DFT results

Calculations on dolomite CaMgC2O6 (at 8 GPa) with PET-OMAD-S (machine-learned potential) yield a volume of 10 A^3/atom. When CaMgC2O6 (R-3) at ambient pressure is measured, the volume is 10.72 Å³/atom (diffraction).

Calculations on In2AlNP2 (Imm2) with DFT (r2SCAN) yield a volume of 20 A^3/atom.

With r2SCAN+rVV10, we obtain for Cs2SiI6 (Fm-3m) a volume of 41 A^3/atom.

Calculations on CsMgSb (P63/mmc) with r2SCAN+rVV10 yield a volume of 40 A^3/atom.

Calculations on BeZnS2 (P-4m2) with DFT (PBEsol) yield a volume of 17 A^3/atom.

With DFT (r2SCAN), we obtain for CsAcMo2O8 (I4/m) a volume of 18 A^3/atom.

Calculations on anti-Ruddlesden–Popper Ca4As2O (I4/mmm) with r2SCAN+rVV10 yield a volume of 22 A^3/atom.

Calculations on Ge2TeSe (R3m) with r2SCAN+D4 yield a volume of 26 A^3/atom.

Calculations on KLiUF8 (I-4) with r2SCAN+U yield a volume of 15 A^3/atom.

Calculations on BiNbO4 (Pnna) with hybrid DFT (HSE06) yield a volume of 14 A^3/atom. Measurements on BiNbO4 (Pnna) find a volume of 13.83 Å³/atom (diffraction).

With DFT (PBE), we obtain for PbS2O3 (P-1) a volume of 18 A^3/atom. Experimentally, PbS2O3 (Pbca) has a volume of 16.67 Å³/atom (293 K, diffraction).

Calculations on LiGdAg2 (P4/mmm) with LAK yield a volume of 24 A^3/atom.